PBEsol gives WNbCSi (Pmm2) a V/N of 13.4 Å³ per atom.
PET-MAD-S 1.6 (machine-learned potential) predicts that HfTiGe2O8 (I-4) has a lattice thermal conductivity (κ$_{xx}$ + κ$_{yy}$ + κ$_{zz}$)/3 at room temperature of 5.420 W/(m·K), a basal-plane (⊥ c) lattice thermal conductivity at room temperature of 6.402 W/(m·K), a c-axis κ$_{lat}$ at room temperature of 3.455 W/(m·K) and an average κ$_{L}$ at room temperature (isotopically pure) of 5.454 W/(m·K).
PBEsol predicts that K3RbCdAs2 (R3m) has a lowest zone-center optical phonon frequency (negative if imaginary) of 35.67 cm-1.
r2SCAN predicts that Sc$_{2}$PtSn (P4/mmm) has a real part of the dielectric function at 633 nm of -3.8 and an imaginary relative permittivity (2nk) at 633 nm of 17.
PBEsol gives HfZrTeSe (Pm) (1 + 1 superlattice) a calculated electronic band gap of 0.00 eV.
r²SCAN+rVV10 gives InAlBi$_{2}$(101) (I$\bar{4}$2d) (half a layer of Bi termination above In) a surface energy γ of 0.57 J m⁻².
r2SCAN gives Zr$_{3}$ZnS (Cmcm) a Zr 4d orbital occupancy per atom of 3.3, a barycentre of the filled part of the Zr 4d band referenced to the Fermi energy of -1.93 eV, a Zn 3d orbital occupancy per atom of 9.9, a barycentre of the filled part of the Zn 3d band referenced to the Fermi energy of -7.10 eV, a S 3p orbital occupancy per atom of 4.4 and a barycentre of the filled part of the S 3p band referenced to the Fermi energy of -5.94 eV.
MS-PBEl gives In$_{3}$Al$_{3}$PN$_{5}$ (P3m1) a density of states within about 0.4 eV of the Fermi energy of 0.101 states/eV per atom.
r²SCAN+U predicts that pyroxmangite (MnSiO$_{3}$) has an electron DOS mass m$_{de}$ of 0.34 m0, a N$_{C}$ (300 K) of 4.9e+18 cm⁻³, an energy separation to the next conduction band of the same spin of 0.58 eV, an energy separation to the opposite-spin conduction band minimum of 0.03 eV, a hole effective mass of 8.7 m0 and a m*$_{DOS}$,h of 5.4 m0.
PET-OMat-S (machine-learned potential) gives LiZnP (P6$_{3}$mc) a lowest zone-center optical phonon frequency (negative if imaginary) of 107.7 cm-1, a lattice thermal conductivity (κ$_{xx}$ + κ$_{yy}$ + κ$_{zz}$)/3 at room temperature of 4.122 W/(m·K), a basal-plane (⊥ c) lattice thermal conductivity at room temperature of 4.011 W/(m·K), a c-axis κ$_{lat}$ at room temperature of 4.345 W/(m·K) and an average κ$_{L}$ at room temperature (isotopically pure) of 4.177 W/(m·K).
r2SCAN predicts that Sr$_{2}$Rh$_{3}$PdSb$_{4}$ (P$\bar{4}$m2) has a Sb 5p orbital occupancy per atom of 3.6 and a barycentre of the filled part of the Sb 5p band referenced to the Fermi energy of -3.55 eV.
r²SCAN+U gives Sr$_{2}$YGaCr$_{2}$O$_{7}$ (Ima2) a V$_{zz}$ at the Sr nucleus of -3.64 ×10²¹ V/m², a η$_{Q}$(Sr) of 0.91, a magnitude of e²qQ/h at the Sr site of 26.9 MHz, a highest NQR transition frequency for Sr of 4.16 MHz, a V$_{zz}$ at the Y nucleus of -2.76 ×10²¹ V/m² and a η$_{Q}$(Y) of 0.20.
PBEsol gives the point defect O$_{i}$ (q = 0) in Ca$_{2}$Ir$_{4}$NiP$_{3}$ (P$\bar{4}$m2) (supercell of 30 atoms) a density of states within about 0.4 eV of the Fermi energy of 0.547 states/eV per atom.
r2SCAN predicts that MoNi$_{2}$Si$_{3}$ (Pmc2$_{1}$) has a V$_{zz}$ at the Mo nucleus of -2.06 ×10²¹ V/m², a η$_{Q}$(Mo) of 0.53, a magnitude of e²qQ/h at the Mo site of 1.09 MHz and a highest NQR transition frequency for Mo of 0.313 MHz.
HSE06 + spin-orbit coupling predicts that valence-band holes in Ag$_{2}$CdSnTe$_{2}$Se$_{2}$ (Fmm2) has a maximum PF/τ at room temperature of 11 ×10¹⁰ W/(m K² s), a maximum PF/τ at 600 K of 29 ×10¹⁰ W/(m K² s) and a maximum PF/τ at 900 K of 47 ×10¹⁰ W/(m K² s).
PBE0 predicts that the (C$_{O}$–Cu$_{i}$) defect complex in alpha-Al$_{2}$O$_{3}$ (R$\bar{3}$c) (remark: a level of C_O–Cu_i may be missing) has a (+1/0) thermodynamic transition level above the valence band edge of 3.96 eV and a (0/-1) thermodynamic transition level above the valence band edge of 5.37 eV.
r²SCAN+rVV10 predicts that the (110) surface of MgSnAsP (Cc) (ending in half a plane of As over Mg, As and Sn, from the bulk band edges) has a conduction band minimum below the vacuum level of 3.34 eV.
r2SCAN predicts that AgZn5Ga2 (I4/mmm) has a reflectance (λ = 450 nm) of 84 %, a reflectance (λ = 550 nm) of 84 %, a reflectance (λ = 633 nm) of 86 % and a reflectance (λ = 650 nm) of 87 %.
r²SCAN+U predicts that BaCoF4 (Cc) has an average Bader volume per Ba atom of 23.5 Å^3, an average Bader volume per Co atom of 9.1 Å^3 and an average Bader volume per F atom of 14.3 Å^3.
r²SCAN+rVV10 with HSE06 band edges gives the point defect Mo$_{V}$ in alpha-V$_{2}$O$_{5}$ (Pmmn) (remark: further charges may be stable) a zero-phonon transition energy for hole capture by the q = 0 defect of 2.67 eV, an E$_{rel}$ (h⁺ capture at q = 0) of 0.48 eV, a ⟨ħω⟩ (h⁺ capture, initial q = 0) of 89 meV, a lower limit of the Huang-Rhys parameter for hole capture at q = 0 of 5.5, a classical nonradiative hole-trapping barrier (defect charge 0 before capture) of 2.48 eV and a PL peak position for radiative hole capture by the 0 charge state of 2.19 eV.
AM05 gives Tl4SbPBi2 (I-4) a density of states within about 0.2 eV of the Fermi energy of 0.177 states/eV per atom.
LDA predicts that Br (Fmmm) (at p = 2 GPa) (remark: without LO-TO splitting) has a highest optical phonon frequency at Γ of 239 cm-1. In the lab, Br (Cmce) at ambient pressure shows a highest zone-centre phonon of 302 cm⁻¹ (Raman spectroscopy).
HSE06 + spin-orbit coupling predicts that Na2OsO4 (P-62m) (remark: The electrons are so heavy that they may hop rather than move in bands, which the calculation assumes) has a S$_{undoped}$(900 K) with DOS scattering of 1070 μV/K.
r²SCAN+U+rVV10 predicts that WICl$_{3}$ (C2/c) has a formation energy of -0.75 eV per atom.